Simulation summary

At the r2SCAN with HSE06 band edges level, the V<sub>Rb</sub> defect in RbPt<sub>2</sub>S<sub>3</sub> (space group R-3m, No. 166) (in the growth limit that most favours this defect) (remark: further charges may be stable) shows a midgap formation energy of 0.31 eV. At the r2SCAN shifted to the HSE06 gap level, Na5AlO4 (space group Pbca) shows a lowest photon energy with direct absorption coefficient α<sub>dir</sub> ≥ 1 μm⁻¹ of 4.60 eV, a calculated onset–gap separation (E<sub>onset</sub> − E<sub>gap</sub>) of 0.43 eV, a lowest photon energy with direct absorption coefficient α<sub>dir</sub> ≥ 10 μm⁻¹ of 5.05 eV, a direct absorption coefficient at 589 nm of 0.00 per μm and a limiting efficiency of a 0.5-micrometre-thick solar cell based on the direct absorption spectrum of 0.0 %. At the r2SCAN+rVV10 with HSE06 band edges level, In on Sr's site in SrIn2Se4 (space group Fddd) (site 16f at 0.12 0.37 0.12, in the growth that favours it most) (remark: further charges may be stable) shows a charge-state +1 formation energy (E<sub>F</sub> at the VB maximum) of 0.18 eV, a charge-state 0 formation energy (E<sub>F</sub> at the VB maximum) of 1.09 eV and a charge-state -1 formation energy (E<sub>F</sub> at the VB maximum) of 2.37 eV. At the r2SCAN+rVV10 level, trigonal HfTe<sub>2</sub> (0001) on a cubic PbS (110) substrate shows a shortest interfacial contact distance of 3.46 Å and a dipole potential step across the interface of 0.27 eV. According to HSE03, CaCu<sub>2</sub>Ga<sub>3</sub> (space group P6/mmm, No. 191) has an electronic density of states near the Fermi level (within about 0.2 eV) of 0.239 states/eV per atom. At the r2SCAN+rVV10 level, Sr<sub>2</sub>SeCl<sub>2</sub> (space group R-3m, No. 166) shows a conduction-band effective mass parallel to the ab plane of 0.54 m0 and an electron mass parallel to the c-axis of 1.2 m0. According to r2SCAN+rVV10, C<sub>12</sub>H<sub>11</sub>ClN<sub>2</sub>O (space group P2<sub>1</sub>, No. 4) has a ΔE<sub>hull</sub> of 252 meV atom⁻¹, a cohesive energy E<sub>c</sub> of 4.99 eV/atom and a ρ<sub>calc</sub> of 1.49 g/cm^3. At the HSE06 with spin–orbit coupling level, AlAs0.9375P0.0625/AlAs0.5625P0.4375 on GaAs(001) shows an electron barrier from AlAs<sub>0.9375</sub>P<sub>0.0625</sub> into AlAs<sub>0.5625</sub>P<sub>0.4375</sub> of -0.194 eV, a hole barrier from AlAs<sub>0.9375</sub>P<sub>0.0625</sub> into AlAs<sub>0.5625</sub>P<sub>0.4375</sub> of 0.121 eV, a calculated bandgap of AlAs<sub>0.9375</sub>P<sub>0.0625</sub> of 1.987 eV and a calculated bandgap of AlAs<sub>0.5625</sub>P<sub>0.4375</sub> of 1.914 eV. According to DFT (r2SCAN), Na<sub>3</sub>VO<sub>3</sub>S (space group R3c, No. 161) has a square of the largest thickness-shear coupling factor k of 0.7 %, a max. e31,f (clamped film) of 0.11 C m⁻² and a maximum energy harvesting figure of merit of 0.21 GPa. At the DFT (r2SCAN) level, Mg<sub>2</sub>Ir<sub>5</sub>B<sub>2</sub>P (space group P4/mbm, No. 127) shows a free-carrier plasma energy without interband screening of 4.20 eV, a minimum unscreened ħω_p over polarizations of 3.29 eV, an energy of the lowest-lying plasmon of 23.65 eV, a solar absorptivity of the opaque material of 48 %, a luminous transmittance T<sub>lum</sub> for a 10 nm thin film of 27 % and a spectral width of the indefinite-permittivity range of 0.00 eV. At the r2SCAN+rVV10 level, the AgCuPSe<sub>4</sub> (001) surface (space group I-4, No. 82) (outermost layer a half-occupied layer of AgCu, subsurface 2 Se) shows an average surface energy of 0.47 J m-2 and a mean direction-averaged surface stress (tensile positive) of -0.2 N/m. According to DFT (r2SCAN), Sc<sub>2</sub>AgZn (space group Fm-3m, No. 225) has a Sc 3d projected DOS at the Fermi level (states/eV per Sc atom) of 0.98, an Ag 4d projected DOS at the Fermi level (states/eV per Ag atom) of 0.087 and a Zn 3d projected DOS at the Fermi level (states/eV per Zn atom) of 0.011. According to r2SCAN+U, LiCrW2O8 (space group C2/c) has a 1D u<sub>rms</sub>(Li) at 0 K of 0.095 Å, a 1D u<sub>rms</sub>(Cr) at 0 K of 0.036 Å, a 1D u<sub>rms</sub>(W) at 0 K of 0.027 Å and a 1D u<sub>rms</sub>(O) at 0 K of 0.053 Å. According to HSE06 with spin–orbit coupling, CB electrons in Na<sub>3</sub>Ca<sub>2</sub>TaO<sub>6</sub> (space group Fddd, No. 70) has a S at carrier concentration 1e+18 cm⁻³ and T = 600 K of -658 uV/K, a S at carrier concentration 1e+19 cm⁻³ and T = 600 K of -461 uV/K, a S at carrier concentration 1e+20 cm⁻³ and T = 600 K of -273 uV/K and a S at carrier concentration 1e+21 cm⁻³ and T = 600 K of -121 uV/K. According to r2SCAN shifted to the HSE06 gap, CsCrH<sub>4</sub> (space group C2/m, No. 12) has a lowest photon energy with direct absorption coefficient α<sub>dir</sub> ≥ 1 μm⁻¹ of 2.83 eV, a calculated onset–gap separation (E<sub>onset</sub> − E<sub>gap</sub>) of 0.20 eV, a lowest photon energy with direct absorption coefficient α<sub>dir</sub> ≥ 10 μm⁻¹ of 2.88 eV, a direct absorption coefficient at 589 nm of 0.00 per μm and a limiting efficiency of a 0.5-micrometre-thick solar cell based on the direct absorption spectrum of 6.2 %. At the r2SCAN+rVV10 level, I4/mmm MoSi2(110) on R-3c Fe2O3(0001) shows a shortest interfacial contact distance of 1.73 Å and a dipole potential step across the interface of 0.53 eV. At the r2SCAN+U level, Li<sub>2</sub>CuRhF<sub>8</sub> (space group Cmmm, No. 65) shows a Cu 3d orbital occupancy per atom of 9.1, an occupied Cu 3d band center relative to the valence band maximum of -2.94 eV, a Rh 4d orbital occupancy per atom of 6.6, an occupied Rh 4d band center relative to the valence band maximum of -3.39 eV, a F 2p orbital occupancy per atom of 5.6 and an occupied F 2p band center relative to the valence band maximum of -3.54 eV. At the DFT (r2SCAN) level, the (100) surface of Mo3NiB3 (space group Cmcm) (ending in Mo3NiB3 over Mo3NiB3) shows a γ<sub>surf</sub> of 3.89 J m-2. According to DFT (r2SCAN), TbAuAl (space group Pnma, No. 62) has a CIE 1976 lightness of 77, a CIE a* of 3, a b* value of 8 and a chroma C* of 8. At the r2SCAN+rVV10 level, inverse perovskite La<sub>3</sub>SnN shows a formation energy from the elements of -1.19 eV/atom. According to r2SCAN+rVV10, Ruddlesden-Popper Ba<sub>3</sub>Zr<sub>2</sub>S<sub>7</sub> (space group I4/mmm, No. 139) has a calculated minimum direct band gap of 1.10 eV. Experimentally, Ba3Zr2S7 (P42/mnm) has a band gap of 1.28 eV (single crystal, 295 K, photoluminescence peak). At the hybrid DFT (HSE06) level, wurtzite BeO (space group P63mc) shows a lattice thermal conductivity along the most conductive direction at 300 K from the Boltzmann transport equation with HSE06 of 390.34 W/(m K). According to r2SCAN with HSE06 band edges, the Ti<sub>i</sub> defect in cubic Zn<sub>2</sub>Ti<sub>3</sub>O<sub>8</sub> (remark: further charges may be stable) has a number of unpaired electrons in the +4 charge state of 0.00, a number of unpaired electrons in the +3 charge state of 1, a number of unpaired electrons in the +2 charge state of 2 and a number of unpaired electrons in the +1 charge state of 3. According to DFT (r2SCAN), amorphous Mg0.8Sc0.2O0.94N0.1 on InAs (remark: a learned potential made the glass; this method failed its lab check) has an insulator density of 3.054 g/cm^3 and an insulator ε<sub>∞</sub> of 3.389. At the DFT (r2SCAN) level, Ni<sub>7</sub>ZnSb<sub>2</sub> (space group I4/mmm, No. 139) shows a fractional change in magnetic moment per fractional change in volume of 3.00 and a bulk modulus of 151 GPa. At the r2SCAN+rVV10 level, Au<sub>2</sub>SbTe<sub>2</sub> (space group P-3m1, No. 164) shows a real part of the dielectric function at 633 nm of -16 and an imaginary permittivity ε″ at 633 nm of 26. At the PBE+D3 level, NdScO3 (space group Pnma) shows a compression modulus of 166 GPa. At the r2SCAN+U level, Zn2Cr3O8 (space group P63mc) (at 600 K) shows a phonon thermal conductivity in the a direction inside one 100 nm grain of 3.8 W/(m K), a grain-interior phonon thermal conductivity parallel to b at 100 nm grain size of 3.8 W/(m K) and a lattice contribution to the thermal conductivity along c within one grain of size 100 nm of 2.0 W/(m K). At the r2SCAN+rVV10 level, TiSi<sub>2</sub> (010) [Cmcm] on a tetragonal TiAl (110) substrate shows a work of separation W<sub>sep</sub> of 3.39 J m-2, a shortest interfacial contact distance of 2.50 Å and a contact potential V<sub>c</sub> of 1.10 eV. At the r2SCAN shifted to the HSE06 gap level, Cu2FeGeSe4 (space group I-42m) shows an ordinary refractive index at 589 nm of 3.69 and a refractive index n in the crystallographic c direction at λ = 589 nm of 3.67. At the DFT (r2SCAN) level, Sn3Ge3Si2 (space group R3m) (remark: without LO-TO splitting) shows a highest phonon wavenumber at q = 0 (without LO–TO splitting) of 350 cm⁻¹. According to DFT (r2SCAN), GaIrSe<sub>3</sub> (space group Pnma, No. 62) has an ε(0) of 10.1.